First-principles data

r2SCAN+rVV10 predicts that LaPaSe₄ (P4/mmm) has a closest Pa–Se contact distance of 2.93 Å and a closest La–Se contact distance of 3.06 Å. HSE06 hybrid DFT gives a vanadium atom occupying a Li lattice site in BeLiP (P4/nmm) an E(1+/0) - E_VBM of 1.08 eV and an E_CBM - E(1+/0) of 0.68 eV. r2SCAN meta-GGA gives HfLu₂O₅ (C2/c) (remark: doubtful: two programs disagree under PBEsol) a hole effective mass (harmonic mean over directions) of 2.167 m0. r2SCAN meta-GGA predicts that AgCrMnS₄ (Imma) has a bulk modulus B_0 of 84 GPa. r2SCAN meta-GGA predicts that In₂Sc (I4₁/amd) has an absorption cross section per unit volume of a small sphere in water from 400 to 700 nm of 15 μm²/μm³ and an absorption cross section per unit volume of a small sphere in water from 700 to 1350 nm of 4.4 μm²/μm³. r2SCAN meta-GGA predicts that Nd3Si2O8Cl (C2/c) has an average on-site force constant of Nd of 195 N/m, an average on-site force constant of Si of 765 N/m, an average on-site force constant of O of 275 N/m and an average on-site force constant of Cl of 73 N/m. r2SCAN meta-GGA predicts that the (110) surface of Bi4Si3O12 (I-43d) (ending in half a plane of O over half a plane of Bi, half a plane of O, Si, 2 O, Bi, O, O, Si, O, O, Bi, 2 O, Si and 2 O) has a specific surface energy of 0.86 J/m². r2SCAN meta-GGA gives RbMg(CO3)F (P-62m) an elastic constant C11 of 140 GPa, an elastic constant C12 of 63.0 GPa, an elastic constant C13 of 33.3 GPa, an elastic constant C33 of 110 GPa and an elastic constant C44 of 20.2 GPa. r2SCAN meta-GGA gives CuPdTi (I4mm) a plasma energy ħω_p of 3.70 eV, an rms electron group velocity at E_F of 3.80 ×10⁵ m/s, a product of resistivity and mean free path of 14.7 ×10⁻¹⁶ Ω m², a minimum plasma frequency of 3.19 eV, a largest intraband plasma frequency of 3.94 eV and a resistivity scaling figure of merit ρλ for the best axis of 13.1 ×10⁻¹⁶ Ω m². r2SCAN meta-GGA gives Cd₆MgTe₇ (R3m) an average volume per atom of 35.1 Å3/atom. r2SCAN meta-GGA predicts that As₃Rh₄Sr₂Zn (P4̄m2) has a hyperbolic bandwidth of 0.00 eV and an average imaginary part of the interband relative permittivity (800–2500 nm) of 31. r2SCAN meta-GGA gives a (110)-oriented surface of rutile F₂Mg a surface ionization potential (IP) of 9.29 eV. r2SCAN meta-GGA gives Zr3CSbN (P-3m1) (remark: metallic, and in good metals electrons carry most of the heat) a bulk modulus divided by modulus of rigidity of 2.80, a longitudinal sound velocity of 5.80 km s⁻¹, a transverse wave speed c_T of 2.85 km s⁻¹, an average acoustic velocity of 3.20 km s⁻¹, a Debye temperature θ_D of 379 K and a κ_ph,min of 1.0 W/(m·K). r2SCAN meta-GGA predicts that FeP₆Si (C2/m) has a G-modulus of 106 GPa, an elastic modulus of 251 GPa, a Poisson's ratio of 0.18, a calculated density of 3.64 g/cm^3, a B of 132 GPa and a universal anisotropy index A^U of 0.10. r2SCAN meta-GGA gives GaPd₂Sc₂ (C2/c) an interband contribution to ε_2 at 0.5 eV of 92, an interband contribution to ε_2 at 0.75 eV of 60, an interband contribution to ε_2 at 1 eV of 40, an interband contribution to ε_2 at 1.25 eV of 31, an interband contribution to ε_2 at 1.5 eV of 22 and an interband contribution to ε_2 at 2 eV of 14. r2SCAN meta-GGA gives AlAu₃Sc (C2/m) a real part of the dielectric function at 633 nm of -1.8 and an imaginary permittivity ε″ at 633 nm of 24. r2SCAN+rVV10 predicts that BiIn₂Sr (P4/mmm) has an In–In nearest-neighbor distance of 3.38 Å and a closest Sr–Bi contact distance of 3.38 Å. r2SCAN+rVV10 predicts that RhSi(100) (P2₁3) with an Au(100) (Fm3̄m) overlayer has a work of separation per unit area of 2.40 J/m², a shortest nearest-neighbor distance across the interface of 2.45 Å and a Φ(Au) − Φ(RhSi) of 0.571 eV. GGA-PBEsol predicts that Cu₂LaPd (R3m) (remark: without LO-TO splitting) has a top zone-centre optical mode of 227 cm⁻¹. r2SCAN meta-GGA predicts that HfPd4Al3 (R-3m) has a bare intraband plasma frequency ħω_p of 5.24 eV, a lowest bare plasma energy over all polarisations of 5.18 eV, a lowest-energy plasmon of 15.87 eV, a −ε′/ε″ (633 nm) of 0.07, a solar absorptance of an opaque sample of 42 % and a visible light transmittance of a 10 nm film of 29 %. r2SCAN meta-GGA predicts that CaN₂Si (Pbca) (600 K) has a cutoff frequency for 50% of the phonon heat transport of 70 cm⁻¹ and a cutoff frequency for 90% of the phonon heat transport of 535 cm⁻¹. r2SCAN+rVV10 gives C₆H₆AgBF₄N₄ (Pc) an energy separation ΔE to the next valence band of 0.13 eV. r2SCAN meta-GGA predicts that Y2Pd2Al3 (C2/m) has an electronic density of states at the Fermi level N(E_F) of 0.57 per eV per atom. r2SCAN meta-GGA predicts that the (100) surface of L12 Ni3Pt (Pm-3m) (ending in NiPt over 2 Ni) has a workfunction of 5.26 eV. r2SCAN+U predicts that CrMn₂O₅ (P2/c) has an average volume per atom of 10.0 Å3/atom. r2SCAN+rVV10 gives HfTi4Se10 (P-3m1) a reflectance at a wavelength of 450 nm of 30 %, a reflectance at a wavelength of 550 nm of 40 %, a reflectance at a wavelength of 633 nm of 46 % and a reflectance at a wavelength of 650 nm of 47 %. HSE06 hybrid DFT gives La2TiN3H (Immm) a calculated energy band gap of 0.88 eV. r2SCAN meta-GGA predicts that Ba₂O₅Zr₂ (P4/mmm) (remark: metallic, and in good metals electrons carry most of the heat) has a bulk modulus divided by modulus of rigidity of 1.48, a longitudinal sound velocity of 6.06 km s⁻¹, a transverse wave speed c_T of 3.61 km s⁻¹, an average acoustic velocity of 4.00 km s⁻¹, a Debye temperature θ_D of 470 K and a κ_ph,min of 1.1 W/(m·K). r2SCAN meta-GGA predicts that V2CrAl (P4/mmm) has a logarithmic volume derivative of the magnetic moment of 3.10 and a B of 119 GPa. In the lab, In6S7 (P21/m) shows a band gap of 0.64 eV (single crystal, electrical conductivity and Hall coefficient against temperature). HSE06 hybrid DFT gives In6S7 (P21/m) a calculated minimum vertical gap between the valence and conduction bands of 0.69 eV. SevenNet-l3i5 (machine-learned potential) gives CSi₉ (R3m) a bulk modulus B_0 of 94 GPa. r2SCAN meta-GGA gives AgGa₃Zn₃ (P6₃/m) a number of electrons in occupied 4p states per Ga atom of 2.3 and an occupied Ga 4p band center relative to the Fermi level of -4.25 eV.